{"compound": "MnCrO4", "space_group": "Cmcm", "method": "r2SCAN+U", "formation energy [eV/atom]": -1.89}
{"compound": "Ag₅PdMg₆", "space_group": "P2/m", "method": "r²SCAN", "formation energy [eV/atom]": -0.29}
{"compound": "Pb3Sc4O12", "space_group": "R3", "method": "r²SCAN", "formation energy [eV/atom]": -2.46}
{"compound": "SrIr4Ga6", "space_group": "P-6m2", "method": "r²SCAN", "formation energy [eV/atom]": -0.52}
{"compound": "AlAsTe", "space_group": "Pca2₁", "method": "r²SCAN", "formation energy [eV/atom]": -0.35}
{"compound": "Nb₂Cr₂C₃Si", "space_group": "P3m1", "method": "r2SCAN+rVV10", "formation energy [eV/atom]": -0.29}
{"compound": "A15 vanadium-gallium", "method": "PBE+D3", "formation energy [eV/atom]": -0.19}
{"compound": "Ba2CaSrTaNbO9", "space_group": "P3m1", "method": "PBEsol", "formation energy [eV/atom]": -2.97}
{"compound": "CuPdTa", "space_group": "P-6m2", "method": "RPA@r2SCAN", "formation energy [eV/atom]": -0.18}
{"compound": "Sr3MnN4", "space_group": "P1", "method": "r²SCAN", "formation energy [eV/atom]": -0.79}
{"compound": "Sc2SbTe", "space_group": "R-3m", "method": "MACE-MPA-0 (machine-learned potential)", "formation energy [eV/atom]": -1.07}
{"compound": "Al₂KSbO₆", "space_group": "Cmcm", "method": "r²SCAN", "formation energy [eV/atom]": -2.49}
{"compound": "Mg₄GeS₂O₃", "space_group": "Cm", "method": "LDA", "remark": "doubtful: it includes the strain energy of another functional's geometry", "formation energy [eV/atom]": -1.90}
{"compound": "Ba₂Ge₂Bi", "space_group": "Cmmm", "method": "r2SCAN+rVV10", "formation energy [eV/atom]": -0.79}
{"compound": "In₂CsSbAs", "space_group": "Pnma", "method": "r2SCAN+rVV10", "formation energy [eV/atom]": -0.41}
{"compound": "Pr₇C₃Br₁₀", "space_group": "P-1", "method": "r2SCAN+rVV10", "formation energy [eV/atom]": -1.70}
{"compound": "Th3B2C3", "space_group": "P2/m", "method": "r²SCAN", "formation energy [eV/atom]": -0.54}
{"compound": "NiCaIO₆", "space_group": "P312", "method": "r²SCAN", "formation energy [eV/atom]": -1.31}
{"compound": "demicheleite-(I) (bismuth thioiodide)", "space_group": "Pnma", "method": "r²SCAN", "formation energy [eV/atom]": -0.48, "experimental value": "formation enthalpy -121.2 kJ/mol (powder, 298 K, EMF with an ionic-liquid electrolyte)"}
{"compound": "GaN₃H₉F₃", "space_group": "P2₁/c", "method": "r2SCAN+rVV10", "formation energy [eV/atom]": -1.11}
{"compound": "KTP-type thallium titanyl phosphate", "method": "B3LYP", "formation energy [eV/atom]": -2.57}
{"compound": "B₃PAsSb", "space_group": "Cm", "method": "r²SCAN", "formation energy [eV/atom]": -0.03}
{"compound": "ordered Zr₀.₂Ti₀.₈C", "space_group": "R-3m", "method": "r²SCAN", "formation energy [eV/atom]": -0.94}
{"compound": "Ti7VC4", "space_group": "R3m", "method": "optB88-vdW", "formation energy [eV/atom]": -0.69}